Experimental results

compound, source, conventional cell volume
"Ni(OH)2 (P-3m1, Z = 1)", measured, "38.66 Å³, or 7.73 Å³ per atom"
"C4H7N8NaO3 (P-1, 46 atoms per cell, 298 K, diffraction)", measured, "471.7 Å³, or 10.25 Å³ per atom"
"ZrAl2 (Zn2Mg type, P63/mmc, Z = 4)", measured, "211.4 Å³, or 17.61 Å³ per atom"
"ScGe (Cmcm, 8 atoms per cell, powder, diffraction)", measured, "151.6 Å³, or 18.96 Å³ per atom"
"Sr3B2O6 (R-3c, hexagonal axes, Z = 6, diffraction)", measured, "889.9 Å³, or 13.48 Å³ per atom"
"PtLuSb (half-Heusler C1b, F-43m, 12 atoms per cell)", measured, "269.2 Å³, or 22.43 Å³ per atom"
"BaFZnAs (tetragonal ZrCuSiAs-type, P4/nmm, Z = 2, 300 K, powder XRD)", measured, "171.1 Å³, or 21.39 Å³ per atom"
"LiUF5 (tetragonal, I41/a, Z = 16)", measured, "1450 Å³, or 12.95 Å³ per atom"
"Ca2AlH8S2ClO12F2 (I4/m, Z = 2, diffraction)", measured, "629.7 Å³, or 11.24 Å³ per atom"
"CsFeO2 (Pbca, Z = 16, 306 K, neutron powder diffraction)", measured, "1180 Å³, or 18.44 Å³ per atom"
"NaSnAs (P63mc, Z = 2, single crystal, 300 K, single-crystal X-ray diffraction)", measured, "164.3 Å³, or 27.38 Å³ per atom"
"TbCo2Ge2 (I4/mmm, 10 atoms per cell, diffraction)", measured, "159.9 Å³, or 15.99 Å³ per atom"